Computed values

Ca₃Pa₂MgP₆ (C2/m, monoclinic) | DFT-r2SCAN | ΔE_hull: 30 meV per atom | energy of cohesion: 4.76 eV per atom | crystallographic density D_x: 4.68 g/cm3 | formation energy with SOC: -1.357 eV per atom
germanium(II) sulfide (R3̄m, rhombohedral) | DFT-HSE06 | calculated direct band gap: 0.83 eV; vs experiment: GeS (Pnma): smallest direct gap = 1.7 eV (single crystal, 20 K, photoreflectance)
Sc₆PdCu₅ (Cmmm, orthorhombic) | DFT-r2SCAN | density of states at the Fermi level: 0.63 per eV per atom
YScRh₂ (P4/mmm, tetragonal) | DFT-r2SCAN | volume-normalised absorption cross-section of a small spherical particle in water over 400–700 nm: 23 μm²/μm³ | volume-normalised absorption cross-section of a small spherical particle in water over 700–1350 nm: 6.1 μm²/μm³
MgHfCl₆ (P3̄1c, trigonal) | r²SCAN+rVV10 | electron effective mass m*: 7.30 m0
Ba₃Ga₄Si₂ (C2/m, monoclinic), point defect Siᵢ×, 27-atom cell, from the pure elements | DFT-r2SCAN | formation enthalpy: 1.4 eV
C₂₁H₁₇NO (P2₁, monoclinic) | r²SCAN+rVV10 | mean atoms-in-molecules (AIM) basin volume for C: 10.5 Å³ | mean atoms-in-molecules (AIM) basin volume for H: 6.2 Å³ | mean atoms-in-molecules (AIM) basin volume for O: 19.3 Å³ | mean atoms-in-molecules (AIM) basin volume for N: 10.7 Å³
FeNb₃S₆ (P6₃22, hexagonal), (101̄0) face, FeNb₂S₄ termination above Nb₂S₄ | DFT-r2SCAN | surface energy σ: 1.5 J m⁻²
Rb₃Cu₅Se₅ (C222₁, orthorhombic), (100) face | DFT-PBEsol | surface energy σ: 0.2 J m⁻²
amorphous S₀.₈₅In₀.₁₅ | r²SCAN+rVV10 (remark: a learned potential made the glass) | mass density ρ_m: 2.81 g/cm3
Mg2HgCdSe4 (I-42m), Cd vacancy, in the growth that favours it most | r²SCAN+rVV10 with HSE06 band edges (remark: further charges may be stable) | defect formation energy E^f for a mid-gap Fermi level: 1.85 eV
BaAgIn₆ (P4/mmm, tetragonal) | DFT-HSE06 | ΔE_f: -0.3 eV per atom
copper(II) tetracyanidoborate (C2/m, monoclinic) | r²SCAN+rVV10 | DOS effective mass m*_DOS (holes): 16 m0 | effective density of states in the valence band at room temperature: 1.7e+21 per cm³ | energy separation to the next valence band of the same spin: 1.23 eV | energy offset to the valence-band maximum of the other spin channel: 0.69 eV
RbAmO₂ (R3̄m, rhombohedral) | DFT-HSE06 | calculated energy gap: 2.2 eV
R3̄m NaInS₂ (101̄4)/Fd3̄m Si (110) heterostructure, coincidence cell 2 | r²SCAN+rVV10 with HSE06 band edges | band offset VBM(NaInS₂) − VBM(Si): -1.93 eV | band offset CBM(NaInS₂) − CBM(Si): -0.238 eV
Ba3AlSb3 (Cmce), at 300 K | r²SCAN+rVV10 | lattice thermal conductivity along the a axis within a single 100 nm grain: 0.75 W/mK | lattice thermal conductivity along the b axis within a single 100 nm grain: 0.92 W/mK | phonon thermal conductivity in the c direction inside one 100 nm grain: 0.91 W/mK